Simulation summary

Calculations on RbLiCdO2 (C2/m) with r2SCAN+SOC yield a VB spin splitting of 0.00 meV, a k-linear spin-splitting coefficient of the valence band of 0.00 eV Å, a conduction-band spin splitting Δ_c of 0.00 meV and a spin-splitting parameter α of the conduction band of 0.00 eV Å. Calculations on Rb₂Yb₂BiP (P4mm, no. 99) with r2SCAN+rVV10 shifted to the HSE06 gap yield a calculated E_onset − E_g of 0.10 eV, an E_onset (direct absorption, α = 10/μm) of 1.69 eV, an α_dir(589 nm) of 28 per μm and a maximum theoretical PV efficiency for a 0.5-micrometer-thick absorber (direct absorption only) of 30.6 %. Calculations on a cubic YNiSb(110)/monoclinic LuNbO₄(110) junction with r2SCAN+rVV10 yield an ideal work of separation of 1.35 J m-2, a minimum interfacial distance of 1.93 Å and an interfacial dipole of 1.38 eV. With r2SCAN+U+rVV10, we obtain for Mn(HSO4)2·H2O (P21/c) a pressure derivative of the band gap of 43.0 meV/GPa, a calculated ∂E_g/∂(ln V) of -1.25 eV, a calculated direct-gap volume deformation potential a_V of -1.02 eV, a logarithmic derivative of the magnetic moment with respect to volume of 0.01 and a bulk modulus of elasticity of 29.1 GPa. With r2SCAN+rVV10, we obtain for Rb₂VS₃ (C2/m, no. 12) an electric field gradient (EFG) V_zz at vanadium nuclei of 5.47 ×10²¹ V/m², an EFG asymmetry parameter η at the V site of 0.63, a magnitude of e²qQ/h at the V site of 6.88 MHz and a highest nuclear quadrupole resonance frequency of vanadium of 1.41 MHz. Calculations on Ba₄BiSe₂ (I4₁/amd, no. 141) with r2SCAN+rVV10 yield an average Bader charge of Ba of 1.26 e, an average Bader charge of Bi of -2.02 e and an average Bader charge of Se of -1.52 e. Calculations on CeRu₄Sb₁₂ (Im3̄, no. 204) with r2SCAN yield an elastic shear modulus of 59.1 GPa, a tensile modulus of 149 GPa, a Poisson's ratio ν of 0.26, a density of 8.21 g cm⁻³, a bulk modulus of elasticity of 103 GPa and a universal elastic anisotropy index of 0.31. In experiments on it, the bulk modulus is 96.6 GPa (filled skutterudite, single crystal, 4.2 K, ultrasonic phase comparison). With PET-MAD-S 1.6 (machine-learned potential), we obtain for SrMgZn₂Ge₂ (P3̄m1, no. 164) (-0.8% equibiaxial strain in (0001)) a cell volume per atom of 21 Å³/atom. With r2SCAN, we obtain for Fr₂Na₃H₅ (C2/m, no. 12) a hole effective mass at 9° from the normal to the ab plane of 2.1 m_0, a m_h* (9° from a) of 4.5 m_0 and a b-axis hole effective mass of 5.1 m_0. Calculations on the V_S defect in wurtzite-stannite Cu₂CdSiS₄ (4b site (0.22, 0.84, 0.87), under growth conditions most favorable to the defect) with r2SCAN with HSE06 band edges yield a formation energy for E_F in the middle of the band gap of 1.79 eV. With r2SCAN+rVV10, we obtain for the 1L-GaTe/TiC(100) interface an unrelaxed work of adhesion of 0.353 J m-2, a height of the monolayer above the substrate surface of 3.397 Å, a work function Φ of the contact of 4.679 eV and an E_vac(with sheet) − E_vac(without sheet) of -0.239 eV. With HSE06, we obtain for SrCa₅Te₆ (C2/m, no. 12) (remark: doubtful: it includes the strain energy of another functional's geometry) a formation energy per atom of -1.9 eV/atom. Calculations on the (111) surface plane of dicobalt phosphide (Co₂P) (Fm3̄m, no. 225) with r2SCAN (remark: on (111), nearest to Co) yield an activation barrier E_a for dissociative adsorption of H₂O(g) calculated with the r2SCAN functional of 0.45 eV, an energy barrier for H₂O dissociation from the molecularly adsorbed state (r²SCAN) of 0.97 eV, a transition-state (TS) energy for H₂O splitting at the r2SCAN level of 0.45 eV and a r2SCAN final-state (FS) energy of H₂O split into neighbouring adsorbates of 0.09 eV. With r2SCAN, we obtain for CdN6 (C2) (at 15 GPa) a static relative permittivity of 15. With HSE06, we obtain for a vacancy of Ca next to a vacancy of Ca in CaF2 (Fm-3m) (remark: v_Ca–v_Ca(-3) may not be converged) a binding energy for (V_Ca–V_Ca)³⁻ from V_Ca²⁻ + V_Ca⁻ (> 0 is attractive) of -0.41 eV. With r2SCAN+rVV10 shifted to the HSE06 gap, we obtain for Sr₃PbTe₄ (P4/mmm, no. 123) a refractive index perpendicular to the c axis at 589 nm of 4.39 and a n (E ∥ c, λ = 589 nm) of 2.95. With r2SCAN+rVV10, we obtain for Y₆ZnBi₂ (P6̄2m, no. 189) a magnetisation μ_0M of 0.28 T and a spin polarization P at the Fermi energy of 44 %. Calculations on the (100) surface of Sc2V2O7 (P-1) (ending in O over O and Sc, from the bulk band edges) with r2SCAN+U yield a valence band maximum below the vacuum level of 4.4 eV. Calculations on 211 MAX phase Ti₂AlC with r2SCAN yield an interband ε_2 averaged over 800–2500 nm of 23. Calculations on CuSnO₂ (C2/m, no. 12) with HISS yield a largest single-site spin moment (m_max) of 0.741 Bohr magnetons. Calculations on hcp cobalt (P6₃/mmc, no. 194) ([11̄00], [0001] shear strain component = +4.5%) with EAM (force field) yield a lowest optical-branch frequency at the BZ center (negative for an imaginary mode) of 127.6 cm-1. With r2SCAN, we obtain for La₂BiCuS₅ (Pnma, no. 62) an occupation n_5d per La atom of 1.7, an occupation n_4f per La atom of 0.2, a normalized first moment of the occupied La 4f projected density of states about the VBM of -2.05 eV, an occupation n_6s per Bi atom of 1.9, a normalized first moment of the occupied Bi 6s projected density of states about the VBM of -10.24 eV and an occupation n_6p per Bi atom of 2.1. Calculations on Zr₂AuGa₂ (P4/mbm, no. 127) with r2SCAN yield a R(450 nm) of 48 %, a R(550 nm) of 48 %, a R(633 nm) of 50 % and a R(650 nm) of 51 %. Calculations on Li₃Se₄ (P6̄m2, no. 187) with r2SCAN+D4 yield a formation energy per atom of -0.8 eV/atom. Calculations on Ba₂AuIn₃ (Cm, no. 8) (P = 8 GPa) with r2SCAN+SOC yield a density of states within about 0.2 eV of the Fermi energy of 0.623 states/eV per atom. With r2SCAN+rVV10, we obtain for a ZrSSe/MoSTe van der Waals heterostructure (remark: unreliable, as it has next to no gap) an interlayer binding energy per unit area of 16.48 meV Å⁻², a vdW gap width of 3.682 Å and an interfacial dipole of 0.57 eV. Calculations on neodymium aluminate (NdAlO₃) (R3̄c, no. 167) with r2SCAN yield a cell volume per atom of 11 Å³/atom. Experimentally, it has a volume of 10.69 Å³/atom (diffraction). With AM05, we obtain for rhombohedral boron carbide a longitudinal wave velocity v_l of 13.6 km s⁻¹, a transverse sound velocity of 8.28 km s⁻¹ and a Debye characteristic temperature of 1396 K. Experimentally, B4C (R-3m) has a longitudinal speed of sound of 14040 m/s (ceramic, ultrasonic), a transverse speed of sound of 8.78 km/s (ceramic, 298 K, hot-pressed, 97% purity, about 99% dense, unstressed, ultrasonic pulse-echo) and a Debye temperature of 1300 K (rhombohedral). Calculations on the (100) surface plane of Tl₂AlF₅ (Cmcm, no. 63) (outermost layer a half layer of Tl, subsurface F) with r2SCAN yield a γ_surf of 0.2 J m-2. Calculations on ScCu (Cmcm, no. 63) with r2SCAN yield an average Bader charge of Sc of 1.48 e and an average Bader charge of Cu of -1.48 e. With r2SCAN shifted to the HSE06 gap, we obtain for RbGa(SeO3)(SeO4) (R-3m) a refractive index perpendicular to the c axis at 589 nm of 1.76 and a n (E ∥ c, λ = 589 nm) of 1.69. Calculations on the Oᵢ defect in barium aluminum niobate (Ba₂AlNbO₆) (Fm3̄m, no. 225) (under the most favorable growth conditions for the defect) with r2SCAN with HSE06 band edges yield a formation energy at the VBM for charge state +2 of 2.17 eV, a formation energy at the VBM for charge state +1 of 2.44 eV, a formation energy at the VBM for charge state 0 of 3.38 eV, a formation energy at the VBM for charge state -1 of 6.91 eV and a formation energy at the VBM for charge state -2 of 10.46 eV.